First-principles data

V3O4 (I4/mmm) | derived from the filling of voids (the only filling that fitted) | specific capacity Q at full Li insertion 120 mAh/g
gamma-Ga (Cmcm) | r²SCAN | average volume per atom 18.2 Å^3/atom; vs measured: volume 18.63 Å³/atom (220 K, diffraction)
PbGd4Se3 (R-3m) | r2SCAN+rVV10 | maximum atomic magnetic moment μ_max 7.08 μB | magnetization 0.00 T | magnitude of the spin polarisation of the Fermi-level density of states 0.00 % | energy gain of the FM state over the most stable alternative spin configuration -34 meV per magnetic atom
Y2MnIr3 (R-3m) | r²SCAN | average volume per atom 17.8 Å^3/atom
indium oxybromide (InOBr) (Pmmn) | r2SCAN+rVV10 | NN In–O separation 2.13 Å | NN In–Br separation 2.67 Å
CaHf15O31 (P1) | r²SCAN | magnetization M 0.00 μ_B/atom
K2Ca(TeO3)2 (R-3m) | r2SCAN shifted to the HSE06 gap | refractive index in the long-wavelength limit 1.79 | clamped-ion dielectric permittivity ε(∞) 3.22 | index of refraction n for 589 nm light 1.83 | Δn(λ → ∞) 0.162 | optical anisotropy Δn (589 nm) 0.181 | Abbe number (νd) 29
TaRh4In3 (P4/mmm) | r²SCAN (remark: metallic, and in good metals electrons carry most of the heat) | B/G ratio 2.66 | longitudinal sound velocity vL 4.64 km s⁻¹ | speed of sound (transverse waves) 2.32 km s⁻¹ | mean sound velocity vm 2.60 km s⁻¹ | Debye temp. 305 K | minimal lattice thermal conductivity (k_min) 0.80 W/m-K
Rb2Cd(SeO3)2 (R-3m), at 300 K | r²SCAN | a-axis lattice thermal conductivity of a single 100 nm grain 1.4 W/m-K | phonon thermal conductivity in the b direction inside one 100 nm grain 1.4 W/m-K | κL along c in a single 100 nm grain 0.81 W/m-K
CoMnO4 (P-1) | r2SCAN+U | 3d-projected electron count per Co site in the occupied bands 6.9 | centre of gravity of the occupied Co 3d states with respect to the top of the valence band -3.75 eV | 3d-projected electron count per Mn site in the occupied bands 4.8 | centre of gravity of the occupied Mn 3d states with respect to the top of the valence band -4.32 eV | 2p-projected electron count per O site in the occupied bands 4.9 | centre of gravity of the occupied O 2p states with respect to the top of the valence band -3.44 eV
amorphous Al0.7Ta0.24Ti0.06O1.77 | r2SCAN+rVV10 (remark: a learned potential made the glass) | harmonic cV at 100 K 0.164 J/(g K) | harmonic cV at 150 K 0.271 J/(g K) | harmonic cV at 200 K 0.364 J/(g K) | harmonic cV at 250 K 0.438 J/(g K) | harmonic cV at 300 K 0.497 J/(g K) | harmonic cV at 400 K 0.576 J/(g K)
AsTeCl (C2/m) | HSE06+D3(BJ) | calculated E_gap 0.85 eV
Sc2ZrNi4Si4 (Immm) | r²SCAN | spectral reflectance R(λ) at 450 nm 44 % | spectral reflectance R(λ) at 550 nm 50 % | spectral reflectance R(λ) at 633 nm 50 % | spectral reflectance R(λ) at 650 nm 50 %
copper phosphate (Cu3(PO4)2) (R3) | r2SCAN+U (remark: Some of its fitted couplings may be false, so none of these values can be relied on) | Curie-Weiss temperature θCW -10 K
orthorhombic BaBr2(001) with a hexagonal Cr2AlC(0001) overlayer | r2SCAN+rVV10 | minimum distance across the interface d_min 2.58 Å | dipole-induced potential shift at the interface 2.09 eV
Ca7NbSi4O17F (Pc), Ca vacancy, site 2a at 0 0.12 0 | DD-RSH-CAM | (−1/−2) CTL above the VBM 3.05 eV | (−1/−2) CTL below the CBM 4.82 eV
Sr2RhAuN (P4/mmm) | r²SCAN (remark: metallic, and in good metals electrons carry most of the heat) | electronic thermal conductivity κe at 300 K estimated using the Wiedemann-Franz law 96 W/m-K | B/G ratio 1.99 | longitudinal sound velocity vL 4.09 km s⁻¹ | speed of sound (transverse waves) 2.24 km s⁻¹ | mean sound velocity vm 2.50 km s⁻¹ | Debye temp. 266 K | minimal lattice thermal conductivity (k_min) 0.61 W/m-K
Ag2Br3Cl6 (C2/c) | r2SCAN+rVV10 | average volume per atom 26.5 Å^3/atom
zinc aluminate (ZnAl2O4) (Imma) | HSE | calculated minimum direct energy gap 5.246 eV
KBe4SbO7 (P6_3mc) | r²SCAN | calculated direct gap Eg,dir with spin-orbit coupling included 4.38 eV
Ga2TeS (P-3m1), +6.75% shear, axes [1-100] and [0001] | r2SCAN+D3(BJ) | strain energy 2.731 meV/atom | shearing stress 0.097 GPa
V11Ir (Immm), (001) surface, 6.2 Å film | r2SCAN+SOC (remark: doubtful: it includes the strain energy of another functional's geometry) | surface formation energy 3.03 J m⁻²
NbMn2 (P6_3/mmc) | PBE0 (remark: in its own antiferromagnetic order) | magnetization M 0.00 μ_B/atom
Ta4NbW4 (I4/mmm) | r²SCAN | density of states at the Fermi level with spin-orbit coupling 0.84 per eV per atom | SOC-corrected cohesive energy 7.48 eV per atom
ScAl6GaN8 (P3m1), +1.2% uniaxial strain along [0001] | HSE06+BSE | electron–hole binding energy of the lowest direct excitonic state 0.597 eV | optical gap (lowest bright exciton) 3.671 eV | strong-absorption onset (α = 10 μm⁻¹) 3.644 eV | reflectance at 589 nm 14.88 % | index of refraction n for 589 nm light 2.256
CaCoFeF6 (P4_2nm) | r2SCAN+U | avg. spin mag. moment per Co (own + induced) 3 μB | avg. spin mag. moment per Fe (own + induced) 4 μB
Ba2CrTaS6 (R-3m) | r²SCAN | in-plane (ab) electron effective mass 0.62 m₀ | electron effective mass along the c axis 5.0 m₀
EuHgPb (P63mc) | r²SCAN | ⟨q_Bader⟩(Eu) 1.28 e | ⟨q_Bader⟩(Hg) -0.74 e | ⟨q_Bader⟩(Pb) -0.54 e
V4WC4P (R-3m) | r²SCAN | DOS near EF (about ±0.2 eV) 0.704 states/eV per atom | shear modulus (VRH average) 123.0 GPa | E_Hill 321.1 GPa | C11 451.1 GPa | C12 146.4 GPa | C13 208.7 GPa
Sr3Ni4Ga4 (I-43m) | r²SCAN | D(EF) 0.48 per eV per atom
barium orthosilicate (Ba2SiO4) (P2_1/m), -2.4% equibiaxial strain in (100) | HSE (remark: doubtful: two programs disagree under PBEsol) | mh* (harmonic average over directions) 4.947 m₀
Na2BaNiH8 (P-3m1) | r²SCAN | conduction-band density-of-states effective mass 1.2 m₀ | NC (300 K) 3.4e+19 per cm³ | energy separation to the next conduction band 1.51 eV | effective mass (holes) 0.73 m₀ | valence band DOS mass 1.1 m₀ | Nv at 300 K 2.8e+19 per cm³